| compound | symmetry | case | method | remark | result | observed |
|---|---|---|---|---|---|---|
| La4O4S3 | Amm2 | calculated at 300 K | DFT-r2SCAN | - | lattice thermal conductivity κL 5.8 W/m-K; lattice contribution to thermal conductivity in the isotopically pure limit 5.9 W/m-K; lattice contribution to the thermal conductivity with 100 nm grains 3.8 W/m-K; phonon thermal diffusivity 3.2 mm²/s; CV per unit volume 1.81 MJ/(m³ K); heat-capacity-weighted anharmonic phonon linewidth as a percentage of frequency 1.7 | - |
| ZnCr5Se8 | F-43m | calculated at 600 K | DFT-r2SCAN | metallic, and in good metals electrons carry most of the heat; the lattice part leaves out scattering by electrons, so may be too high | lattice thermal conductivity κL 2.6 W/m-K; lattice contribution to thermal conductivity in the isotopically pure limit 2.6 W/m-K; lattice contribution to the thermal conductivity with 100 nm grains 1.8 W/m-K; phonon thermal diffusivity 1.4 mm²/s; CV per unit volume 1.93 MJ/(m³ K); heat-capacity-weighted anharmonic phonon linewidth as a percentage of frequency 2.7 | - |
| InAlO3 | R-3 | calculated at 600 K | DFT-r2SCAN | - | lattice thermal conductivity κL 6.0 W/m-K; lattice contribution to thermal conductivity in the isotopically pure limit 6.0 W/m-K; lattice contribution to the thermal conductivity with 100 nm grains 4.3 W/m-K; phonon thermal diffusivity 1.7 mm²/s; CV per unit volume 3.60 MJ/(m³ K); heat-capacity-weighted anharmonic phonon linewidth as a percentage of frequency 3.1 | - |
| B4C | Cm | calculated at 600 K | DFT-r2SCAN | - | κL,a 51 W/m-K; lattice thermal conductivity along [010] 52 W/m-K; lattice thermal conductivity κl in the c direction 53 W/m-K | - |
| ScP5 | P21/m | calculated at 300 K | DFT-r2SCAN | - | κL,a 8.2 W/m-K; lattice thermal conductivity along [010] 11 W/m-K; lattice thermal conductivity κl in the c direction 11 W/m-K | - |
| Ca2CuCoN2 | Pmmm | calculated at 300 K | DFT-r2SCAN | - | lattice thermal conductivity κL 18 W/m-K; lattice contribution to thermal conductivity in the isotopically pure limit 19 W/m-K; lattice contribution to the thermal conductivity with 100 nm grains 14 W/m-K; phonon thermal diffusivity 8.0 mm²/s; CV per unit volume 2.30 MJ/(m³ K); heat-capacity-weighted anharmonic phonon linewidth as a percentage of frequency 1.1 | - |
| BaB4O7 | Pmn21 | calculated at 600 K | DFT-r2SCAN | - | κL,a 6.6 W/m-K; lattice thermal conductivity along [010] 7.5 W/m-K; lattice thermal conductivity κl in the c direction 6.9 W/m-K | - |
| CaAsP | C2 | calculated at 300 K | DFT-r2SCAN | - | κL,a 4.6 W/m-K; lattice thermal conductivity along [010] 2.9 W/m-K; lattice thermal conductivity κl in the c direction 4.1 W/m-K | - |
| K2PdAs2 | Cmcm | calculated at 300 K | r2SCAN+rVV10 | - | lattice thermal conductivity κL 0.93 W/m-K; lattice contribution to thermal conductivity in the isotopically pure limit 0.93 W/m-K; lattice contribution to the thermal conductivity with 100 nm grains 0.71 W/m-K; phonon thermal diffusivity 0.64 mm²/s; CV per unit volume 1.46 MJ/(m³ K); heat-capacity-weighted anharmonic phonon linewidth as a percentage of frequency 4.3 | - |
| Zn2Cr3O8 | P63mc | calculated at 300 K | r2SCAN+U | - | κL,a 8.8 W/m-K; lattice thermal conductivity along [010] 8.8 W/m-K; lattice thermal conductivity κl in the c direction 5.8 W/m-K | - |
| Mn5CrO8 | C2/m | calculated at 300 K | r2SCAN+U | - | lattice thermal conductivity κL 13 W/m-K; lattice contribution to thermal conductivity in the isotopically pure limit 13 W/m-K; lattice contribution to the thermal conductivity with 100 nm grains 7.5 W/m-K; phonon thermal diffusivity 4.4 mm²/s; CV per unit volume 2.86 MJ/(m³ K); heat-capacity-weighted anharmonic phonon linewidth as a percentage of frequency 1.5 | - |
| VO2 | P-1 | calculated at 300 K | r2SCAN+U | - | lattice thermal conductivity κL 4.2 W/m-K; lattice contribution to thermal conductivity in the isotopically pure limit 4.2 W/m-K; lattice contribution to the thermal conductivity with 100 nm grains 3.4 W/m-K; phonon thermal diffusivity 1.6 mm²/s; CV per unit volume 2.71 MJ/(m³ K); heat-capacity-weighted anharmonic phonon linewidth as a percentage of frequency 3.2 | VO2 (P21/c): thermal conductivity = 3.5 W/(m K) (polycrystal, 99% dense, 295 K, laser flash) |
| BiIn2IrO8 | Cmmm | calculated at 300 K | DFT-r2SCAN | - | lattice thermal conductivity κL 16 W/m-K; lattice contribution to thermal conductivity in the isotopically pure limit 16 W/m-K; lattice contribution to the thermal conductivity with 100 nm grains 9.1 W/m-K; phonon thermal diffusivity 6.2 mm²/s; CV per unit volume 2.52 MJ/(m³ K); heat-capacity-weighted anharmonic phonon linewidth as a percentage of frequency 1.3 | - |
| ZnCoP2O7 | P21/c | calculated at 300 K | r2SCAN+U | - | κL,a 3.5 W/m-K; lattice thermal conductivity along [010] 2.8 W/m-K; lattice thermal conductivity κl in the c direction 3.5 W/m-K | - |
| Zr2ON2 | I4/mmm | at 600 K | DFT-r2SCAN | - | κL,a 12 W/m-K; lattice thermal conductivity along [010] 12 W/m-K; lattice thermal conductivity κl in the c direction 7.1 W/m-K | - |
| MgCd2O3 | Cmc21 | calculated at 300 K | DFT-r2SCAN | - | κL,a 6.8 W/m-K; lattice thermal conductivity along [010] 8.4 W/m-K; lattice thermal conductivity κl in the c direction 11 W/m-K | - |
| SrCaMgAsP | Cmc21 | calculated at 600 K | r2SCAN+rVV10 | - | lattice thermal conductivity κL 1.4 W/m-K; lattice contribution to thermal conductivity in the isotopically pure limit 1.4 W/m-K; lattice contribution to the thermal conductivity with 100 nm grains 1.2 W/m-K; phonon thermal diffusivity 0.88 mm²/s; CV per unit volume 1.61 MJ/(m³ K); heat-capacity-weighted anharmonic phonon linewidth as a percentage of frequency 3.3 | - |
| Ca3SnH2 | Cmcm | at 600 K | DFT-r2SCAN | - | lattice thermal conductivity κL 1.3 W/m-K; lattice contribution to thermal conductivity in the isotopically pure limit 1.3 W/m-K; lattice contribution to the thermal conductivity with 100 nm grains 1.1 W/m-K; phonon thermal diffusivity 0.77 mm²/s; CV per unit volume 1.65 MJ/(m³ K); heat-capacity-weighted anharmonic phonon linewidth as a percentage of frequency 5.4 | - |
| LaTeCl | P4/nmm | calculated at 600 K | r2SCAN+rVV10 | - | κL,a 2.2 W/m-K; lattice thermal conductivity along [010] 2.2 W/m-K; lattice thermal conductivity κl in the c direction 1.7 W/m-K | - |
| BaLa2ZnS5 | I4/mcm | calculated at 300 K | DFT-r2SCAN | - | lattice thermal conductivity κL 1.4 W/m-K; lattice contribution to thermal conductivity in the isotopically pure limit 1.4 W/m-K; lattice contribution to the thermal conductivity with 100 nm grains 1.1 W/m-K; phonon thermal diffusivity 0.87 mm²/s; CV per unit volume 1.59 MJ/(m³ K); heat-capacity-weighted anharmonic phonon linewidth as a percentage of frequency 3.4 | - |
| Zr5Ge3 | P63/mcm | calculated at 600 K | DFT-r2SCAN | metallic, and in good metals electrons carry most of the heat; by r2SCAN, their part is 17 W/(m K) at 300 K; the lattice part leaves out scattering by electrons, so may be too high | lattice thermal conductivity κL 6.0 W/m-K; lattice contribution to thermal conductivity in the isotopically pure limit 6.4 W/m-K; lattice contribution to the thermal conductivity with 100 nm grains 4.5 W/m-K; phonon thermal diffusivity 2.9 mm²/s; CV per unit volume 2.05 MJ/(m³ K); heat-capacity-weighted anharmonic phonon linewidth as a percentage of frequency 0.70 | - |
| Sr6CaSn(BO3)6 | R-3 | calculated at 600 K | DFT-r2SCAN | - | κL,a 1.0 W/m-K; lattice thermal conductivity along [010] 1.0 W/m-K; lattice thermal conductivity κl in the c direction 1.3 W/m-K | - |
| MnF4 | P21/c | at 300 K | r2SCAN+U+rVV10 | - | lattice thermal conductivity κL 2.2 W/m-K; lattice contribution to thermal conductivity in the isotopically pure limit 2.2 W/m-K; lattice contribution to the thermal conductivity with 100 nm grains 1.8 W/m-K; phonon thermal diffusivity 0.79 mm²/s; CV per unit volume 2.74 MJ/(m³ K); heat-capacity-weighted anharmonic phonon linewidth as a percentage of frequency 2.2 | - |
| GdBO3 | C2/c | calculated at 600 K | DFT-r2SCAN | - | lattice thermal conductivity κL 3.7 W/m-K; lattice contribution to thermal conductivity in the isotopically pure limit 3.8 W/m-K; lattice contribution to the thermal conductivity with 100 nm grains 2.7 W/m-K; phonon thermal diffusivity 1.2 mm²/s; CV per unit volume 3.16 MJ/(m³ K); heat-capacity-weighted anharmonic phonon linewidth as a percentage of frequency 3.8 | - |